Benchmark for C40 CrSi2 (P6222)

C11
- experiment: 372.2 GPa (single crystal)
- calculated, GGA-PBEsol: 434.5 GPa
- calculated, r²SCAN: 453 GPa
- calculated, GGA-PBE: 399.5 GPa
- calculated, PW91: 393.3 GPa
- calculated, PET-OMAD-S (machine-learned potential): 402.5 GPa
- calculated, MACE-MPA-0 (machine-learned potential): 365 GPa

Density
- experiment: 4.98 g/cm³ (300 K)
- calculated, GGA-PBEsol: 5.167 g/cm³
- calculated, r²SCAN: 5.17 g/cm³
- calculated, HSE: 5.234 g/cm³
- calculated, r2SCANh: 5.24 g/cm³
- calculated, r2SCAN+rVV10: 5.19 g/cm³
- calculated, GGA-PBE: 5.04 g/cm³
- calculated, DFT-LDA: 5.28 g/cm³

Entropy at 300 K
- experiment: 58.6 J/(mol K) (standard entropy, 298 K)
- experiment: 13.96 cal/(mol K) (standard entropy, 298 K)
- calculated, r²SCAN: 50.64 J/(K mol CrSi2)
- calculated, PET-OMAD-S (machine-learned potential): 53.73 J/(K mol CrSi2)
- calculated, GGA-PBEsol: 52.14 J/(K mol CrSi2)